Simulation summary

compound, space group, system, method, remark, result, measured
Bi4O4Se3, Amm2, -, an optimally tuned hybrid (PBE-based), -, tuned short-range Fock exchange fraction α 20.7 %; Wannier spread Ω of the orbital used for tuning 3.73 Å², -
trigonal BaCa2S3, "P-3m1, No. 164", -, r2SCAN+rVV10 shifted to the HSE06 gap, -, refractive index in the long-wavelength limit 2.14; electronic part of the relative permittivity (ε_el) 4.59; index of refraction n for 589 nm light 2.23; birefringence Δn at long wavelengths 0.014; refractive-index anisotropy at 589 nm 0.020; Abbe number 17, -
triclinic RbH2ICl8, "P-1, No. 2", -, r2SCAN+rVV10, -, effective hole mass 3° away from the [1−10] direction 2.0 m0; effective hole mass 5° away from the [110] direction 17 m0; hole effective mass m_h* at 4° from the (001) normal 46 m0, -
tetragonal LaTa2Si2, "I4/mmm, No. 139", -, PET-OMAD-S (machine-learned potential), -, elastic tensor component C11 143.9 GPa; elastic tensor component C12 157.1 GPa; elastic tensor component C13 78.88 GPa; elastic tensor component C33 213.9 GPa; elastic tensor component C44 96.54 GPa, -
hexagonal ZnTe, "P63mc, No. 186", -, HSE06, doubtful: it includes the strain energy of another functional's geometry, E − E_ZB 4.78 meV atom⁻¹, -
rock-salt BaSe, Fm-3m, Ba vacancy, r2SCAN+rVV10 with HSE06 band edges, -, emission bandwidth at 300 K for electron capture by a center of charge -1 0.32 eV, -
rhombohedral BiSb3Te6, "R-3m, No. 166", -, HSE06, -, "calculated smallest direct band-gap energy E_g,dir 0.52 eV; calculated band gap including spin-orbit coupling 0.10 eV; calculated minimum vertical band gap in the presence of SOC 0.10 eV", "BiSb3Te6 (alloy, R-3m): band gap 0.17 eV (FTIR absorption edge)"
NpCo2Ge2, I4/mmm, -, "Meep, on r2SCAN", -, polarization extinction ratio (PER) of the wire grid at 365 nm 23.8 dB; wire-grid transmittance T at λ = 365 nm 66 %, -
monoclinic ordered ScHf0.5Ti0.5N2, "P2/m, No. 10", -, r2SCAN, -, density of states at the Fermi level with spin-orbit coupling 0.28 per eV per atom; atomization energy per atom with SOC 6.81 eV/atom, -
hexagonal DyIr3B2, "P6/mmm, No. 191", -, r2SCAN, -, bulk modulus B_0 266 GPa, -
Rb2Cd2PdBr8, C2/m, -, r2SCAN+rVV10, -, average volume per atom 30.1 Å³/atom, -
tetragonal TiRhIr2, "P4/mmm, No. 123", -, r2SCAN, -, Ti 3d contribution to N(E_F) in states per eV per Ti atom 0.46; Rh 4d contribution to N(E_F) in states per eV per Rh atom 0.59; Ir 5d contribution to N(E_F) in states per eV per Ir atom 0.65, -
rhombohedral CaYTeSe, "R3m, No. 160", -, r2SCAN+rVV10, -, modulus of rigidity 37.5 GPa; Young's modulus 93.3 GPa; Poisson's ratio 0.24; ρ 5.13 g/cm^3; bulk modulus B 60.5 GPa; universal elastic anisotropy index 1.2, -
orthorhombic PtSnTe, "Pca21, No. 29", "V_{Sn} center, growth conditions giving the lowest defect formation energy", r2SCAN with HSE06 band edges, -, defect formation energy at the valence band maximum (q = 0) 2.81 eV; defect formation energy at the valence band maximum (q = -1) 2.91 eV; defect formation energy at the valence band maximum (q = -2) 3.40 eV, -
alpha-AgAlO2, -, under biaxial strain of +0.8% in the (10-10) plane, r2SCAN, -, unit cell dimension c 18.54 Å; ρ 6.217 g/cm^3; avg. NN distance r_NN 1.968 Å; shortest Ag–neighbor distance in the first coordination shell 2.129 Å; distance from silver to the furthest atom in its first coordination sphere 2.129 Å; out-of-plane strain ε_⊥ for the (10-10) orientation -0.390 %, "unstrained AgAlO2 (3-layer polytype, R-3m): a = 2.89, c = 18.27 Å (powder)"
amorphous Hf0.46Al0.38Si0.16O1.81, -, -, r2SCAN+rVV10, a learned potential made the glass; this method failed its lab check; its conductivities tend to be low, thermal conductivity at 100 K from Allen-Feldman theory 0.360 W/(m·K); thermal conductivity at 150 K from Allen-Feldman theory 0.527 W/(m·K); thermal conductivity at 200 K from Allen-Feldman theory 0.658 W/(m·K); thermal conductivity at 250 K from Allen-Feldman theory 0.756 W/(m·K); thermal conductivity at 400 K from Allen-Feldman theory 0.922 W/(m·K); thermal conductivity at 500 K from Allen-Feldman theory 0.976 W/(m·K), -
orthorhombic Li2Tl2GeTe4, "Fmm2, No. 42", -, r2SCAN+rVV10, -, average volume per atom 29.0 Å³/atom, -
tetragonal Mg5Ag3, "I4/mcm, No. 140", -, r2SCAN, -, first-neighbor distance r(Ag–Ag) 2.69 Å; first-neighbor distance r(Mg–Mg) 2.69 Å; closest Mg–Ag contact distance 2.80 Å, -
orthorhombic Ca(HF2)2, "Fddd, No. 70", n-type carriers, r2SCAN with spin–orbit coupling, -, S at carrier concentration 1e+18 cm⁻³ and T = 300 K -423 uV/K; S at carrier concentration 1e+19 cm⁻³ and T = 300 K -231 uV/K; S at carrier concentration 1e+20 cm⁻³ and T = 300 K -78 uV/K, -
trigonal CoPd2O6, "P-31m, No. 162", -, r2SCAN+U+rVV10, -, exfoliation energy per unit area 24.4 meV/Å^2; layer exfoliation energy (ΔE_exf) 62 meV atom⁻¹; E_exf (lower-energy stacking) 24.9 meV/Å^2; ionization potential (IP) of the isolated layer 8.30 eV, -
monoclinic LaTaON2, "P21/c, No. 14", -, r2SCAN, -, average QTAIM atomic volume of La 18.0 Å^3; average QTAIM atomic volume of Ta 9.5 Å^3; average QTAIM atomic volume of O 12.0 Å^3; average QTAIM atomic volume of N 13.4 Å^3, -
trigonal ScAlIrO6, "P-31c, No. 163", -, r2SCAN, -, root-mean-square displacement of Sc along one axis at 0 K 0.042 Å; root-mean-square displacement of Al along one axis at 0 K 0.044 Å; root-mean-square displacement of Ir along one axis at 0 K 0.025 Å; root-mean-square displacement of O along one axis at 0 K 0.052 Å, -
triclinic FeIn2TiO6, "P1, No. 1", -, r2SCAN+U, -, maximum sphere-projected spin moment 3.38 μB, -
LiSiON, Pca21, -, r2SCAN, -, "constant-volume specific heat (Cv, 298 K) 0.934 J/g·K", -
trigonal LiBiSnCl6, "P-31c, No. 163", -, r2SCAN+rVV10, -, ΔE_hull 27 meV atom⁻¹; crystal binding energy relative to isolated atoms 3.12 eV/atom; ρ 3.80 g/cm^3; formation energy per atom including spin-orbit coupling -1.346 eV/atom, -
orthorhombic Al2NP, "Pmc21, No. 26", -, PBEsol, -, hole effective mass (harmonic mean over directions) 0.439 m0; shear modulus (VRH average) 64.12 GPa; Hill-averaged Young's modulus 164.8 GPa; polycrystalline Poisson's ratio ν (Hill average) 0.285; estimated Vickers hardness (empirical correlation) 9.681 GPa, -
SrF2 (110)/FeCo (110) junction, -, -, r2SCAN+rVV10, this method missed its lab check, out-of-plane static dielectric constant of the film material (bulk value) 6.49; bulk electronic dielectric constant of the film material normal to the interface 2.18, -
Dy2O3, Ia-3, F on O's site, r2SCAN with HSE06 band edges, further charges may be stable, number of unpaired electrons (q = +1) 0.00; number of unpaired electrons (q = 0) 1, -
triclinic TlGeSe3, "P1, No. 1", -, r2SCAN, -, calculated band gap 1.61 eV, -
Hf2Ir5Sn, Pbam, -, r2SCAN, -, average QTAIM atomic volume of Hf 11.3 Å^3; average QTAIM atomic volume of Ir 18.2 Å^3; average QTAIM atomic volume of Sn 14.9 Å^3, -
monoclinic Na3NdSc2Te6, "C2/m, No. 12", "V_{Nd} center, growth conditions giving the lowest defect formation energy", r2SCAN+rVV10 with HSE06 band edges, further charges may be stable, defect formation energy at the valence band maximum (q = +3) 1.55 eV; defect formation energy at the valence band maximum (q = +1) 1.31 eV; defect formation energy at the valence band maximum (q = -1) 2.43 eV; defect formation energy at the valence band maximum (q = -2) 2.81 eV; defect formation energy at the valence band maximum (q = -3) 3.45 eV, -
hexagonal SrLa2Zn6, "P6/mmm, No. 191", -, r2SCAN, -, modulus of rigidity 16.0 GPa; Young's modulus 43.3 GPa; Poisson's ratio 0.36; ρ 6.00 g/cm^3; bulk modulus B 47.0 GPa; universal elastic anisotropy index 1.5, -